1. Cu7Al (Fm-3m, cubic): r2SCAN interband ε2 (3 eV) 6.7, interband ε2 (5 eV) 6.0
2. ordered ZnGe0.5Si0.5P2 (I-4, tetragonal): r²SCANh (remark: without LO-TO splitting) highest zone-center phonon 481 cm⁻¹
3. SrMg2PtGe (I4mm): HISS density of states within about 0.4 eV of the Fermi level 0.309 states/eV per atom
4. AuSn2 (Pa-3, cubic): r²SCAN+rVV10 volume 24.7 Å³ per atom; vs expt.: AuSn2 (Pbca): volume = 23.72 Å³/atom (diffraction)
5. ordered In0.75Ga0.25P (P-43m, cubic), P-on-Ga antisite defect: r²SCAN with HSE06 band edges unpaired electrons (charge +2) 0.00, unpaired electrons (charge +1) 1, unpaired electrons (charge 0) 0.00
6. SnPb5O8 (P2/m, monoclinic): SevenNet-0 (machine-learned potential) volume 17.6 Å³ per atom
7. ZnMoO4 (P-1): r2SCAN bulk over shear modulus 2.66, longitudinal sound speed 5.03 km/s, transverse sound speed 2.52 km/s, mean sound speed 2.82 km/s, Debye temperature 346 K, minimum lattice thermal conductivity 0.95 W/(m K)
8. Ti5Mn4Pt (P4/mmm): r2SCAN electrons per atom (filled shells, Ti 3d) 2.9, band centre from the Fermi level (filled shells, Ti 3d) -1.91 eV, electrons per atom (filled shells, Mn 3d) 6.0, band centre from the Fermi level (filled shells, Mn 3d) -1.72 eV, electrons per atom (filled shells, Pt 5d) 8.9, band centre from the Fermi level (filled shells, Pt 5d) -4.46 eV
9. SrCu2Si2 (I4/mmm): r2SCAN shear modulus 61.9 GPa, Young's modulus 152 GPa, Poisson ratio 0.23, density 5.21 g/cm³, hydrostatic bulk modulus 92.0 GPa, universal anisotropy index 0.14
10. TiTaPd4 (P4/mmm, tetragonal): r2SCAN interband ε2 (0.5 eV) 28, interband ε2 (0.75 eV) 23, interband ε2 (1 eV) 18, interband ε2 (1.25 eV) 12, interband ε2 (1.5 eV) 11, interband ε2 (2 eV) 18
11. CaMgAg4 (F-43m, cubic): r2SCAN electrons per atom (filled shells, Ag 4d) 9.9, band centre from the Fermi level (filled shells, Ag 4d) -4.94 eV
12. Ba3Er2O5Cl2 (I4/mmm): r2SCAN (remark: has imaginary modes; without LO-TO splitting) highest zone-center phonon 703 cm⁻¹
13. Mg3Pd13 (Amm2, orthorhombic): r2SCAN electrons per atom (filled shells, Pd 4d) 9.4, band centre from the Fermi level (filled shells, Pd 4d) -2.48 eV
14. TiW6Cr (P4/mmm, tetragonal): r2SCAN mean Bader basin volume (Ti) 9.2 Å³, mean Bader basin volume (W) 17.0 Å³, mean Bader basin volume (Cr) 11.1 Å³
15. Ti6ZnTe2 (P-62m, hexagonal): r2SCAN wavelength (dip in reflectance) 510 nm, reflectance (dip in reflectance) 49 %
16. ordered MgTe0.5Se0.5 (I-42d, tetragonal): r²SCAN and r²SCAN+rVV10 static dielectric constant 7.0
17. AlB2-type USi2: r2SCAN unscreened plasma energy of free electrons 2.91 eV, lowest plasmon 16.67 eV, plasmonic quality −ε1/ε2 at 633 nm 0.14, sunlight absorbed by an opaque piece 40 %, daylight through a 10 nm film 23 %, mean interband ε2 from 800 to 2500 nm 50
18. BaCaZnSb2 (Cmc21, orthorhombic): r²SCAN+rVV10 and r²SCAN elastic constant (C11) 90.5 GPa, elastic constant (C12) 35.3 GPa, elastic constant (C13) 22.0 GPa, elastic constant (C22) 76.6 GPa, elastic constant (C23) 18.5 GPa, elastic constant (C33) 62.0 GPa
19. Mg6Ag5Sn (C2/m, monoclinic), neutral missing Mg atom (14-fold site), vs. pure elements, 24 atoms/cell: r²SCAN+rVV10 (remark: doubtful: it includes the strain energy of another functional's geometry) formation energy 1.27 eV
20. Cs2VAt5 (Fmm2, orthorhombic): r²SCAN+rVV10 magnetic moment 0.00 μB per atom
21. Hf(SO4)2 (Pnma), at 300 K: r2SCAN median speed (heat carriers) 2.4 km/s
22. Y4C3 (I-43d, cubic), 300 K: r2SCAN frequency below which heat is carried in 100 nm grains (50%) 115 cm-1, frequency below which heat is carried in 100 nm grains (90%) 219 cm-1
23. ZnInMoO4 (Imma, orthorhombic): r²SCAN+U formation energy -1.85 eV per atom
24. HgGa2S2Se2 (C2, monoclinic), at p = 2 GPa: PBEsol lowest optical phonon at the zone centre (negative if imaginary) 49.12 cm⁻¹